## triclinic MnSb2F12 (space group #2)
r2SCAN+U+rVV10 results
formation enthalpy: -2.59 eV per atom

## CNBr (space group Pmmn)
r2SCAN+D4 results
formation enthalpy: 0.51 eV per atom
measured: formation enthalpy = 33.58 kcal/mol (298 K)

## rock salt BaSe, +1% biaxial strain in the (001) plane
PET-MAD-S 1.6 (machine-learned potential) results
volume: 37.2 Å3/atom
measured: unstrained BaSe (Fm-3m): volume = 35.94 Å³/atom (diffraction)

## WMo3 (space group P4/mmm)
GGA-PBE results
volume: 15.8 Å3/atom

## monoclinic LaIO4 (space group #7)
r2SCAN+D4 results
crystallographic density Dx: 5.91 g/cm3
ΔE vs. competing phases: 24 meV/atom

## tetragonal Li2EuSiO4 (space group #121)
r2SCAN+rVV10 results
formation enthalpy: -2.90 eV per atom

## orthorhombic Li2BaSi (space group #59)
r²SCAN results
crystallographic density Dx: 3.01 g/cm3
ΔE vs. competing phases: -24 meV/atom
cohesion energy: 2.81 eV per atom
density of states at the Fermi level: 0.08 per eV per atom
measured: density = 2.99 g/cm³ (X-ray density)

## 1.15 µm of AlInAs2, doped to 1e15 cm⁻³
VASP (PBE) results
electrical breakdown voltage: 39.7 V
log₁₀ tunnelling current density at breakdown: 1.54 A/cm²
threshold energy for electron-initiated impact ionization: 2.67 eV
drift velocity of electrons at breakdown: 0.541 10⁷ cm/s

## monoclinic MoTe2 (space group #11), two-dimensional structure, 1 layer
PBE+D3(BJ) results
cleaving energy: 0.58 J m-2

## MoS2 with 25% WS2, doped with 10^20.6 cm⁻³ Ta, grown at 800 °C with anion share 0 and 10^−4 bar of hydrogen, annealed at 675 °C
Our DFT code (r2SCAN) results
remark: hydrogen from H2 or its compound with the anion, whichever gives it the lower chemical potential
log₁₀ of the hole density in cm⁻³: 20.60
log10 of the solid solubility limit in atoms/cm³: 20.66
supersaturation Δμ: -0.0392 eV

## tetragonal Pd2ZrSi2 (space group #139)
PET-OMAD-S (machine-learned potential) results
bulk modulus: 167 GPa

## tetragonal MgGa2Te4 (space group #82)
r2SCAN+rVV10 results
crystallographic density Dx: 5.01 g/cm3
ΔE vs. competing phases: -5 meV/atom
cohesion energy: 3.13 eV per atom

## monoclinic Li2SO4·H2O (space group #4)
HSE results
calculated energy gap: 7.82 eV

## hexagonal KTlTe (space group #194)
HSE results
calculated smallest direct gap: 0.46 eV

## ZrTe2Se (space group P21/m)
vdW-DF3-opt2 results
volume: 27.3 Å3/atom

## hexagonal Zr2CN (space group #187)
GGA-PBEsol results
D(E) averaged from about 0.2 eV below to about 0.2 eV above EF: 0.228 states/eV per atom

## cubic Li3Lu3W2O12 (space group #230)
HSE results
net magnetic moment μ: 0.00 μ_B/atom

## SiZrO4 (space group I-4m2)
PBE0 results
calculated minimum vertical band gap: 5.735 eV

## hexagonal SrAgSi (space group #187)
r²SCAN results
shear modulus μ: 24 GPa
Young's modulus E: 63 GPa

## cubic Na3Bi
r2SCAN+rVV10 results
net magnetic moment μ: 0.00 μ_B/atom

## cubic Li2NiOsH6 (space group #225)
r²SCAN results
volume: 7.5 Å3/atom

## hexagonal NaNbS2 (space group #194), -1.5% uniaxial strain along [0001]
GGA-PBEsol results
lowest Γ-point phonon frequency excluding acoustic modes (imaginary reported as negative): 55.98 cm⁻¹
average κL at 300 K: 14.74 W/m·K
phonon thermal conductivity perpendicular to the c-axis at 300 K: 19.45 W/m·K
lattice contribution to the c-axis thermal conductivity at 300 K: 5.318 W/m·K
average κL at 300 K (isotopically pure): 14.82 W/m·K

## tetragonal Sc2MgCu2 (space group #127)
r²SCAN results
net magnetic moment μ: 0.00 μ_B/atom

## cubic BaRhH3 (space group #221)
GGA-PBEsol results
volume: 11.5 Å3/atom

## Tl3NbS4 (space group I-43m), temperature: 600, doping: 21
r²SCAN results
inertial (conductivity) effective mass at 10²¹ electrons/cm³ and 600 K: 1.81 m0
electron complexity factor at 600 K and n = 10²¹ cm⁻³: 1.3
best-axis power factor S²σ at optimal electron doping at 600 K for a relaxation time of 10 fs: 20.4 μW/(cm K²)
hole transport effective mass at 600 K and a carrier density of 10²¹ cm⁻³: 1.37 m0
p-type Fermi surface complexity factor Nv*K* (10²¹ cm⁻³, 600 K): 3.1
(S²σ)_max for hole doping along the highest-PF axis (CRTA, τ = 10 fs, T = 600 K): 45.1 μW/(cm K²)

## trigonal CsAlMo2O8 (space group #164)
r²SCAN results
high-frequency relative permittivity: 2.81
lowest optical phonon frequency ω_opt(Γ): -37 cm⁻¹
highest zone-centre phonon wavenumber with the longitudinal-optical (LO) correction: 1015 cm⁻¹

## chalcopyrite AgAlTe2
GGA-PBE results
volume: 31.4 Å3/atom
measured: volume = 29.31 Å³/atom (diffraction)

## wurtzite CdTe (space group P63mc)
MACE-MPA-0+D3(BJ) (machine-learned potential) results
volume: 35.1 Å3/atom
measured: CdTe (F-43m): volume = 34.01 Å³/atom (diffraction)

## Mo, at 15 GPa
r²SCAN results
electrical resistivity at 300 K: 4.5 μΩ·cm
measured: Mo (Im-3m) at ambient pressure: resistivity = 5.2 μΩ cm (bulk)

## cubic HfNi4Sn (space group #216)
r²SCAN results
remark: the magnetic order is undecided
largest local moment: 0.15 μB
μ0M: 0.06 T
Fermi-level spin polarization magnitude: 28 %
energy of the lowest non-ferromagnetic order relative to the ferromagnetic state: 2 meV per magnetic atom

## RbFeBrCl2 (space group I4/mcm)
r²SCAN results
volume: 26.0 Å3/atom

## Ga (space group Cmce), at 5 GPa
GGA-PBE results
lowest Γ-point phonon frequency excluding acoustic modes (imaginary reported as negative): 77.85 cm⁻¹